strontium holmium ruthenium oxide Sr2HoRuO6 (space group P21/c), at 300 K
functional: r²SCAN
median MFP of heat-carrying phonons: 22 nm
median phonon group velocity (heat-carrying modes): 2.8 km/s
median relaxation time of heat-carrying phonons: 8.4 ps

SnGeSi4N8 (space group Pm), -0.5% uniaxial strain along [100]
functional: mBJ
remark: doubtful
directional harmonic mean hole mass ⟨1/m_h*⟩⁻¹: 1.727 mₑ

Ti4GeC2As (space group P-6m2)
functional: r²SCAN
ε′(633 nm): 2.5
imaginary part of the dielectric constant at a wavelength of 633 nm: 16

LaBS3 (space group P21/m)
functional: HSE06
calculated E_gap: 2.3 eV
experimental value: LaBS3 (Pna21): band gap 3.18 eV

RbCrO3Cl (space group P21/c)
functional: r²SCAN
E_hull: 5 meV/atom
cohesive energy per atom: 4.23 eV atom⁻¹
calculated density: 3.00 g/cm³

LiBr·H2O (space group Cmcm), negative charge carriers (e⁻)
functional: r2SCAN + spin-orbit coupling
Seebeck coefficient α for a doping density of 1e+18/cm³ at 300 K: -375 μV K⁻¹
Seebeck coefficient α for a doping density of 1e+19/cm³ at 300 K: -187 μV K⁻¹
Seebeck coefficient α for a doping density of 1e+20/cm³ at 300 K: -56 μV K⁻¹

strontium niobium oxide Sr2Nb5O9 (space group P4/mmm), (001) surface, outermost layer Sr, subsurface O and, on the other side, outermost layer 2 O, subsurface Nb
functional: r²SCAN
avg. surface energy γ_s: 1.16 J/m²
mean direction-averaged surface stress (tensile positive): 1.7 N/m

bismuth magnesium selenide Bi2MgSe4 (space group R-3m), at 300 K
functional: r2SCAN+rVV10
frequency at which the normalised accumulated lattice thermal conductivity for 100 nm crystallites reaches 50%: 47 cm⁻¹
frequency at which the normalised accumulated lattice thermal conductivity for 100 nm crystallites reaches 90%: 116 cm⁻¹

Mn-Fe-Pb compound Mn2FePb (space group F-43m)
functional: r²SCAN
remark: not the ground state; doubtful; without LO-TO splitting
highest phonon wavenumber at q = 0 (without LO–TO splitting): 137 cm⁻¹

rambergite (MnS)
functional: r²SCAN
Pugh ratio (K/G): 3.41
longitudinal sound velocity v_L: 4.97 km/s
shear-wave speed c_s: 2.28 km/s
average acoustic velocity: 2.57 km/s
Debye temp.: 276 K
amorphous limit of the lattice thermal conductivity: 0.69 W m-1 K-1
experimental value: MnS (NaCl structure, Fm-3m): Debye temperature 420 K (from elastic constants, from measured elastic constants)

sodium nickel oxide Na2Ni5O10 (space group P-1)
functional: HSE06
maximum absolute site-projected moment within Ni spheres: 1.69 Bohr magnetons

Zr-Ta-V compound ZrTaV4 (space group F-43m)
functional: r²SCAN
logarithmic volume derivative of the magnetic moment: 7.15
K: 158 GPa

Fe-Al compound Fe3Al2 (space group I41/amd)
functional: revTPSS
enthalpy of formation: -0.2 eV atom⁻¹

InAl5P4As2 (space group P3m1)
functional: GFN1-xTB (tight binding)
V/N: 22 Å^3/atom

Co6Zn3Si2Ge (space group Cmmm)
functional: r²SCAN
enthalpy of formation: -0.2 eV atom⁻¹

thallium calcium bismuth chloride TlCa2BiCl8 (space group P2/m)
functional: r2SCAN+rVV10
hole effective mass along [10−1]: 0.78 mₑ
hole effective mass along the b axis: 1.6 mₑ
hole mass 4° off [101]: 15 mₑ

Fe2RhCu (space group Cmmm)
functional: r²SCAN
plasma frequency ω_p: 5.82 eV
RMS Fermi velocity: 5.40 ×10⁵ m/s
ρ_0 × λ: 9.31 ×10⁻¹⁶ Ω m²
minimum unscreened plasma frequency: 5.51 eV
maximum plasma energy ħω_p: 6.18 eV
resistivity scaling figure of merit ρλ for the best axis: 8.21 ×10⁻¹⁶ Ω m²

non-crystalline 81.7SiO2·12.4La2O3·5.9Al2O3
functional: r2SCAN+rVV10
remark: a learned potential made the glass; this method failed its lab check; its conductivities tend to be low
κ_AF at 100 K: 0.379 W m-1 K-1
κ_AF at 150 K: 0.513 W m-1 K-1
κ_AF at 200 K: 0.609 W m-1 K-1
κ_AF at 250 K: 0.678 W m-1 K-1
κ_AF at 400 K: 0.804 W m-1 K-1
κ_AF at 500 K: 0.851 W m-1 K-1

crystalline ZrAlC2 on amorphous Al2O3 with 7 O/nm² between them
functional: r²SCAN
remark: a learned potential made the glass
work function of the separated electrode: 4.932 eV

Ti-Pd-Pt compound Ti2Pd2Pt (space group Cmcm)
functional: r²SCAN
color coordinate L*: 76
CIELAB a*: -2
b* (CIELAB color): -1
C*_ab: 2

Au2SnSb (space group P4/mmm), +1.6% uniaxial strain along [110], other dimensions held
functional: HSE06
calculated E_gap: 0.0 eV

iron nickel selenide FeNiSe (space group P-3m1), on the lattice of FeNiTe
functional: PBEsol+DMFT
largest long-lived d-shell local moment in the paramagnetic state: 2.461 Bohr magnetons
largest instantaneous d-shell moment m_inst: 2.696 Bohr magnetons

non-crystalline 37.8Ta2O5·42.5TiO2·19.7La2O3
functional: r2SCAN+rVV10
remark: a learned potential made the glass
mass density (ρ): 6.59 g/cm³

BeSnAsP (space group I212121)
functional: r²SCAN
remark: signs depend on the cell's orientation
Pockels tensor component r63: 1.35 pm/V
Pockels tensor component r52: 0.87 pm/V
Pockels tensor component r41: 0.82 pm/V